Simulation summary

Task: estimate the LDA result for intermetallic Mo₃Ag (#123).
Answer: calculated band gap 0.00 eV

Q: What does linear response in PBEsol give for SrTc2P2 (I4/mmm)?
A: The EPC constant λ is 0.62.

Q: What does r²SCAN+rVV10 give for Heusler LiNi₂Sn?
A: The calculated density is 7.78 g/cm3, the formation energy ΔEcp relative to the most competing phases is 21 meV/atom, the E_coh per atom is 3.96 eV atom⁻¹ and the total DOS at the Fermi energy is 0.57 per eV per atom.

Q: What does r2SCAN give for Pt3Cd (Cmmm)?
A: The formation enthalpy is -0.24 eV atom⁻¹.

Q: What does r²SCAN, of the electrons alone give for 2H-LiNbS₂?
A: The real part of the refractive index is 3.403.

Q: What does PBE give for intermetallic Dy₂MgSn₂ (#127)?
A: The calculated density is 7.36 g/cm3, the formation energy ΔEcp relative to the most competing phases is 14 meV/atom and the total DOS at the Fermi energy is 0.37 per eV per atom.

Q: What does PBE give for titanium aluminum boride (Ti₃AlB) (#221) (lattice parameters set to Ti₃AlC values)?
A: The average DOS within approximately ±0.2 eV of the Fermi level is 0.566 states/eV per atom.

Q: What does r²SCAN+U give for lithium manganese borate (#9)?
A: The total magnetic moment per atom is 0.00 μ_B/atom.

Task: estimate the r2SCAN result for Sc3Os3GeSi2 (P-62m).
Answer: calculated density 9.82 g/cm3, formation energy ΔEcp relative to the most competing phases 119 meV/atom, E_coh per atom 6.23 eV atom⁻¹ and total DOS at the Fermi energy 0.22 per eV per atom

Q: What does r²SCAN+rVV10 give for Pb4 Se3 Ta2 Te1 (#160)?
A: The V/N is 26.2 Å³ per atom.

Q: What does HSE06 give for ZnBe4O5 (Pna21)?
A: The calculated band gap is 6.84 eV.

Task: estimate the r²SCAN+rVV10, from the Fermi surface result for ThAl3 (P63/mmc).
Answer: average plasma frequency ωp 4.60 eV

Q: What does r²SCAN+D4 give for lanthanum sesquisulfide (#62)?
A: The calculated density is 4.97 g/cm3.
When it is measured, the density is 5 g/cm³ (orthorhombic).

Q: What does a calculation of effective masses (r²SCAN on HSE06's structure, without spin-orbit coupling) give for BiInO3 (Pna21)?
A: The average hole effective mass (r2SCAN) is 3.37 m_e, the electron density-of-states effective mass is 2.02 m_e, the smallest principal value of the conduction-band effective mass tensor is 0.79 m_e, the effective electron mass mn* in the direction of largest mass is 2.36 m_e, the energy of the next band above the CBM at the same k-point, relative to the CBM is 0.16 eV and the DOS effective mass md* for holes is 8.69 m_e.

Q: What does r2SCAN give for lithium zinc phosphide (Li₄ZnP₂) (#160)?
A: The V/N is 14.1 Å³ per atom.

Q: What does r²SCAN+rVV10 give for Cd1 O5 Sb1 Tl3 (#12)?
A: The calculated density is 8.19 g/cm3, the formation energy ΔEcp relative to the most competing phases is 26 meV/atom and the E_coh per atom is 3.74 eV atom⁻¹.

Q: What does r²SCAN+U give for BiFeO3 (I213)?
A: The V/N is 15.0 Å³ per atom.
Experimentally, BiFeO3 (R3c) has a volume of 12.47 Å³/atom (295 K, diffraction).

Q: What does PBEsol give for Br1 I1 O6 Rb2 (#160)?
A: The CBM effective mass is 0.60 m_e.

Q: What does MACE-MPA-0 (machine-learned potential) give for intermetallic MoRhAl₂ (#123)?
A: The K0 is 155 GPa.

Task: estimate the LDA result for a sheet of CdI2-type magnesium chloride (1 layer thick).
Answer: calculated band gap 5.72 eV
When bulk MgCl2 (R-3m) is measured, the band gap is 9.2 eV.

Task: estimate the r2SCAN result for Mg2Ni3O6(OH)4 (P1) (no spin).
Answer: calculated density 4.37 g/cm3 and E_coh per atom 4.28 eV atom⁻¹

Q: What does revPBE give for HfRuNiSi2 (I-4m2)?
A: The formation enthalpy is -0.69 eV atom⁻¹.

Q: What does PBEsol give for B2 ScRu (#221)?
A: The formation enthalpy is -0.50 eV atom⁻¹.
In experiments on it, the formation enthalpy is -89 kJ/mol, or -0.4612 eV/atom (powder, direct synthesis calorimetry).

Task: estimate the r2SCAN result for ThNiC (P42/mmc).
Answer: shear modulus G 43 GPa and elastic modulus (E) 118 GPa